Values from experiment

compound & method & unit cell volume \\
\hline
CuPrO2 (delafossite, R-3m, hexagonal axes, 12 atoms per cell) & experiment & 208.3 Å³, or 17.36 Å³ per atom \\
SrV2P2O9 (Pnma, Z = 4, diffraction) & experiment & 696.2 Å³, or 12.43 Å³ per atom \\
K2Se (Fm-3m, 12 atoms per cell, diffraction) & experiment & 452.3 Å³, or 37.69 Å³ per atom \\
C4H3Br2HgN2 (Cmcm, 96 atoms per cell, 296 K, diffraction) & experiment & 1508 Å³, or 15.70 Å³ per atom \\
NdFe12B6 (SrNi12B6 type, R-3m, hexagonal axes, Z = 3, 298 K, metastable, alpha-Fe and Nd5Fe18B18 impurities) & experiment & 600.9 Å³, or 10.54 Å³ per atom \\
KNbP2O8 (P21/c, Z = 4, diffraction) & experiment & 718.1 Å³, or 14.96 Å³ per atom \\
Ca3Cu2O4Br2 (I4/mmm, Z = 2, powder) & experiment & 352.8 Å³, or 16.04 Å³ per atom \\
FeAl2O4 (spinel, Fd-3m, Z = 8) & experiment & 538.6 Å³, or 9.62 Å³ per atom \\
K2ZnCl4 (Pna21, Z = 12, diffraction) & experiment & 2403 Å³, or 28.60 Å³ per atom \\
YbInAu (P-62m, 9 atoms per cell, 293 K, diffraction) & experiment & 207.6 Å³, or 23.06 Å³ per atom \\
K2CaC2O6 (R-3m, hexagonal axes, Z = 3, diffraction) & experiment & 456.4 Å³, or 13.83 Å³ per atom \\
SnTe3O8 (cubic, Ia-3, Z = 8) & experiment & 1384 Å³, or 14.42 Å³ per atom \\
Si (Fd-3m, 8 atoms per cell, 298 K) & experiment & 160.1 Å³, or 20.01 Å³ per atom \\
ReO2 (orthorhombic alpha-PbO2-type, Pbcn, 12 atoms per cell, 150 K, synchrotron powder XRD) & experiment & 124.6 Å³, or 10.38 Å³ per atom \\
Sc5Co4Si10 (P4/mbm, 38 atoms per cell, diffraction) & experiment & 567.7 Å³, or 14.94 Å³ per atom \\
Ba5Co5O14 (P-3m1, 24 atoms per cell, X-ray and neutron diffraction) & experiment & 329.1 Å³, or 13.71 Å³ per atom \\
Ce2O3 (hexagonal A-type, P-3m1, Z = 1, powder X-ray diffraction) & experiment & 79.47 Å³, or 15.89 Å³ per atom \\
Er7Ni2Te2 (Imm2, Z = 2, 110 K, diffraction) & experiment & 555.8 Å³, or 25.26 Å³ per atom \\
B8Ru11 (Pbam, Z = 2, diffraction) & experiment & 373.4 Å³, or 9.83 Å³ per atom \\
SrYbCuS3 (Cmcm, 24 atoms per cell, powder XRD) & experiment & 508.8 Å³, or 21.20 Å³ per atom \\
MgNH (hexagonal, P6/m, Z = 12, neutron diffraction) & experiment & 426.5 Å³, or 11.85 Å³ per atom \\
(NH4)2NaVF6 (cubic elpasolite, Fm-3m, Z = 4) & experiment & 610.9 Å³, or 8.48 Å³ per atom \\
CrF2 (P21/c, Z = 2, diffraction) & experiment & 77.75 Å³, or 12.96 Å³ per atom \\
Co3N22H8 (P21/c, 66 atoms per cell, 293 K, diffraction) & experiment & 729.1 Å³, or 11.05 Å³ per atom \\
ZnFe2O4 (Fd-3m, Z = 8, powder, 295 K, X-ray diffraction) & experiment & 603.1 Å³, or 10.77 Å³ per atom \\
LiH5CSNO4 (C2/c, Z = 8, 293 K, diffraction) & experiment & 913.8 Å³, or 8.79 Å³ per atom \\
SnPd3 (P4/mmm, Z = 1, diffraction) & experiment & 61.62 Å³, or 15.41 Å³ per atom \\
U3Si2 (ε, tetragonal, P4/mbm, Z = 2) & experiment & 209.5 Å³, or 20.95 Å³ per atom \\
Lu3InN (Pm-3m, Z = 1, diffraction) & experiment & 102 Å³, or 20.39 Å³ per atom \\
TaGeIr (F-43m, Z = 4, powder X-ray diffraction) & experiment & 212.3 Å³, or 17.69 Å³ per atom \\
Fe16N2 (α'', I4/mmm, Z = 1) & experiment & 206.5 Å³, or 11.47 Å³ per atom \\
SnS2 (P-3m1, Z = 1, single crystal, vapor transport, 5% excess sulfur, X-ray diffraction) & experiment & 68.17 Å³, or 22.72 Å³ per atom \\